Crystal & Symmetry & System & Functional & Remark & Result & measured \\
\hline
ScCuHf2N4 & Cmcm & - & PET-OMat-S (machine-learned potential) & without LO-TO splitting & ω_max(Γ) 741 cm-1 & - \\
CsBa2I5 & Immm & - & r2SCAN+rVV10 & - & energy above the convex hull 57 meV per atom; atomisation energy per atom 3.54 eV atom⁻¹; ρ 4.49 g cm⁻³; formation energy per atom including spin-orbit coupling -1.967 eV atom⁻¹ & CsBa2I5 (P21/c): density = 4.8 g/cm³ \\
MgZrO3 & R3c & Cr-for-Zr substitution (Cr(Zr)) & the study of a defect (r2SCAN, against HSE06's band edges) & - & mid-gap defect formation energy in the most favourable chemical-potential limit 0.40 eV & - \\
CaPd6Bi & P4/mmm & - & r²SCAN & - & ε″ (interband, 3 eV) 10; ε″ (interband, 5 eV) 6.3 & - \\
Mg3ZnO4 & Cm & - & r²SCAN & - & minimum magnesium–oxygen bond distance d_min 1.96 Å; minimum zinc–oxygen bond distance d_min 1.97 Å & - \\
Cmc21 Si2N2O(100) on P4/mmm TiAl(101) & - & - & r2SCAN+rVV10 & this method missed its lab check & out-of-plane ε_∞ of the film 3.03 & - \\
Cu4Ge & Imma & - & r²SCAN & - & nearest-neighbour spacing d(Cu–Cu) 2.39 Å; minimum copper–germanium bond distance d_min 2.51 Å & - \\
AlSbO4 & I4_1md & (110) surface plane, top layer 2 O, then AlSb, from the bulk band edges & HSE06 & - & E_vac − E_VBM 9.30 eV & - \\
Ag2ZnSiO4 & I-4 & - & r²SCAN & - & lowest zone-centre optic mode frequency (negative when imaginary) 46.68 cm-1 & - \\
Nb2MnAl3 & P6_3/mmc & - & r²SCAN & - & Nb 4d contribution to N(E_F) in states per eV per Nb atom 0.78; Mn 3d contribution to N(E_F) in states per eV per Mn atom 0.83; Al 3p contribution to N(E_F) in states per eV per Al atom 0.14 & - \\
Sr2ErPaBi4 & P2/m & - & r2SCAN+rVV10 shifted to the HSE06 gap & 4f levels left out & computed absorption onset energy minus bandgap 0.10 eV; direct absorption onset at α = 10 μm⁻¹ 1.06 eV; α_direct at λ = 589 nm 44 per μm; theoretical maximum power conversion efficiency of a 0.5 μm thick solar cell from direct absorption 10.3 % & - \\
InGaB2N4 & Amm2 & - & PET-MAD-S 1.6 (machine-learned potential) & - & lowest zone-centre optic mode frequency (negative when imaginary) 115.0 cm-1 & - \\
Ta2MnFe3 & P6_3/mmc & - & r²SCAN & - & ε″ (interband, 0.5 eV) 94; ε″ (interband, 0.75 eV) 78; ε″ (interband, 1 eV) 59; ε″ (interband, 1.25 eV) 49; ε″ (interband, 1.5 eV) 37; ε″ (interband, 2 eV) 31 & - \\
LaIr2SnSb & P4/nmm & - & r²SCAN & - & ε″ (interband, 3 eV) 11; ε″ (interband, 5 eV) 8.5 & - \\
SrAg2S2 & P-3m1 & electrons & r2SCAN + spin-orbit coupling & - & maximum PF/τ at room temperature 1.8 ×10¹⁰ W/(m K² s); maximum PF/τ at 600 K 4.8 ×10¹⁰ W/(m K² s); maximum PF/τ at 900 K 8.7 ×10¹⁰ W/(m K² s) & - \\
chalcopyrite MgSiP2 & - & under +0.75% shear between [100] and [001] & DSH & - & computed minimum direct energy gap 2.199 eV & unstrained MgSiP2 (chalcopyrite, I-42d): band gap = 2.34 eV (UV-vis-NIR transmittance) \\
HfFeGe2 & P4/nmm & - & r²SCAN & - & D(E_F) 0.38 per eV per atom & - \\
MnPt6In & Fm-3m & - & r²SCAN & - & average Mn Bader charge 1.13 e; average Pt Bader charge -0.38 e; average In Bader charge 1.16 e & - \\
Pm-3m MgAg(100) on P312 SrGeTeO6(11-22) & - & - & r2SCAN+rVV10 & this method failed a lab check: work of separation & work per unit area to separate the interface into two free surfaces 3.08 J/m² & - \\
α-Sr2VO4 & - & - & r²SCAN & - & lowest zone-centre optic mode frequency (negative when imaginary) 126.4 cm-1 & - \\
Sr2IrTaO6 & P6_3/mmc & - & HSE06 & - & computed E_gap 3.00 eV & - \\
La6C2NF3 & C2/m & - & r²SCAN & - & shear elastic modulus 44.0 GPa; elastic modulus 112 GPa; transverse contraction ratio 0.27; ρ 6.70 g cm⁻³; K 81.5 GPa; universal elastic anisotropy index 0.62 & - \\
K3GdF6 & P2_1/c & - & PBE & without LO-TO splitting & ω_max(Γ) 437 cm-1 & - \\
WMoS4 & Cmm2 & - & r2SCAN and r2SCAN+rVV10 & signs depend on the cell's orientation & ionic Pockels tensor component r13^ion -0.08 pm/V; ionic Pockels tensor component r51^ion -0.07 pm/V; ionic Pockels tensor component r33^ion 0.11 pm/V; ionic Pockels tensor component r23^ion 0.05 pm/V; ionic Pockels tensor component r42^ion 0.01 pm/V & - \\